TiSi₂ (010) [Cmcm]/SrTiO₃ (100) interface by r2SCAN+rVV10 => shortest interatomic distance across the interface 1.76 Å, interfacial dipole shift 0.0992 eV
Li2BaP4 (Fddd) by r2SCAN => elastic constant C44 13.7 GPa, elastic constant C55 35.7 GPa, elastic constant C66 39.4 GPa
CH3CoNa3O7P2 (P21/m) by r2SCAN+rVV10 shifted to the HSE06 gap => RI at 589 nm (vibration direction 11° from a) 1.55, refractive index at 589 nm at 17° to the c axis 1.55, refractive index n_b at 589 nm 1.58
CaV4O8 (Cm) by r2SCAN+U shifted to the HSE06 gap => static index of refraction (electronic only) 2.65, ion-clamped dielectric constant 7.02, n at 589 nm 2.36, optical anisotropy Δn in the long-wavelength limit 0.155, optical birefringence at 589 nm 1.181, absorption threshold for vertical transitions at α = 1 μm⁻¹ 1.46 eV
SrPt₂Ge (No. 62) by r2SCAN => Ge quadrupolar coupling constant C_Q (absolute value) 31.0 MHz, Ge NQR frequency ν_NQR (highest line) 5.17 MHz
CdSiF₆ (No. 148) by AM05 => bulk modulus 24 GPa
AgRh(PO₄)₂ (No. 2) by r2SCAN => pressure derivative of the highest mode frequency 3.7 cm-1/GPa, Grüneisen parameter of the highest-frequency mode 0.21, γ_min for phonon modes with ω ≥ 50 cm-1 0.0, B 62 GPa
CdZn₃Te₄ (No. 115), -1.6% biaxial strain in the (001) plane by PBEsol (remark: doubtful) => average ε_∞ 9.090, directionally averaged long-wavelength refractive index 3.015
SrCaSSe (No. 160) by PBEsol => atomic volume 25.9 Å^3/atom
CoRh₂Pt (No. 123) by r2SCAN => shear modulus G 125 GPa, tensile modulus 320 GPa, Poisson's ratio 0.28, volumetric mass density 14 g/cm³, bulk modulus of elasticity 247 GPa, universal anisotropic index 0.55
YGa (No. 63) by r2SCAN => unscreened plasma energy of the conduction electrons 3.23 eV, lowest of the three principal unscreened plasma energies 2.60 eV, lowest-energy plasmon 13.41 eV, solar absorptance α_s (opaque) 52 %, luminous transmittance of a 10 nm thick film 35 %, width of the energy range where the principal components of Re ε differ in sign 0.00 eV
NbCo₂Ir (No. 63) by r2SCAN => magnetic moment 0.00 μB per atom
ZnBr₂ (No. 142) by PBE+D3 => cell parameter a 11.274 Å, unit-cell edge length c 21.922 Å [measured: a = 11.389, c = 21.773 Å (diffraction)]
YSiTe₃ (No. 162) by HSE06 => theoretical electronic band gap 1.49 eV
Li₂MgMnBr₆ (No. 146) by r2SCAN+U => distance between the nearest magnesium and bromine atoms 2.66 Å, distance between the nearest lithium and bromine atoms 2.67 Å, distance between the nearest manganese and bromine atoms 2.67 Å
Rb₄Sr₂ZrNbO₇N (No. 1) by r2SCAN+rVV10 => atomic volume 16.9 Å^3/atom
B2 CoAl (Pm-3m) by r2SCAN+D3 => polycrystalline shear modulus G 143 GPa, polycrystalline Young's modulus E 342 GPa, ν_iso 0.193, C11 338 GPa, C12 110 GPa, C13 110 GPa [measured: Young's modulus 294 GPa (B2)]
NiAs-type CrS, on the lattice of NbS by r2SCAN => longitudinal wave speed c_L in a polycrystal 4.909 km s⁻¹, shear sound speed (polycrystalline) 3.000 km s⁻¹, Debye temperature (elastic) 394.9 K
junction between Ge₀.₈₇₅Sn₀.₁₂₅ and Si₀.₉₆₈₇₅Sn₀.₀₃₁₂₅, coherently strained to (110)-oriented Si₀.₂₅Ge₀.₇₅ by HSE06 + SOC => conduction band offset (Si₀.₉₆₈₇₅Sn₀.₀₃₁₂₅ relative to Ge₀.₈₇₅Sn₀.₁₂₅) -0.153 eV, valence band offset (Ge₀.₈₇₅Sn₀.₁₂₅ relative to Si₀.₉₆₈₇₅Sn₀.₀₃₁₂₅) 0.898 eV, theoretical band gap of Ge₀.₈₇₅Sn₀.₁₂₅ 0.142 eV, theoretical band gap of Si₀.₉₆₈₇₅Sn₀.₀₃₁₂₅ 0.888 eV
SCl₂ (No. 19) by r2SCAN+rVV10 shifted to the HSE06 gap => static index of refraction (electronic only) 2.02, ion-clamped dielectric constant 4.07, n at 589 nm 2.12, optical anisotropy Δn in the long-wavelength limit 0.357, optical birefringence at 589 nm 0.424, ν_d 12
Ba₂TlPCl₂ (No. 187), -1.5% uniaxial strain along [1-100] by GW (G0W0@LDA) => theoretical lowest direct bandgap 1.401 eV
Zr3TiN4 (C2/m) by r2SCAN => volumetric mass density 6.83 g/cm³, decomposition energy (negative if stable) 52 meV per atom, E_coh 7.01 eV atom⁻¹, electronic density of states at the Fermi level N(E_F) 0.37 per eV per atom
SrCa3V4O12 (Pm) by r2SCAN+U => electron effective mass at 16° from [101] 0.67 mₑ, electron effective mass at 15° from [10−1] 0.80 mₑ, m_e*[010] 6.4 mₑ
SrGeSSe (P4/mmm) by LDA => electron effective mass m* 0.15 mₑ